Calculated properties

DFT (LDA) gives PdCrO2 [R-3m] a spin moment of chromium of 1.89 μ_B. Experimentally, PdCrO2 (R-3m) has an ordered moment of 2.2 μB (delafossite, single crystal, for Cr, 2 K, single-crystal neutron diffraction).
DFT-r2SCAN predicts that eskolaite (Cr2O3) has a spin moment of chromium of 2.35 μ_B. As measured, it has an ordered moment of 2.76 μB (for Cr, extrapolated to 0 K).
DFT-HSE06 gives Cr2SiO4 [Fddd, orthorhombic] a spin moment of chromium of 3.01 μ_B.
revTPSS predicts that CrCl2 [Pnnm, orthorhombic] has a spin moment of chromium of 3.33 μ_B. Experiment gives CrCl2 (Pnnm) an ordered moment of 3.68 μB (for Cr, 4.2 K).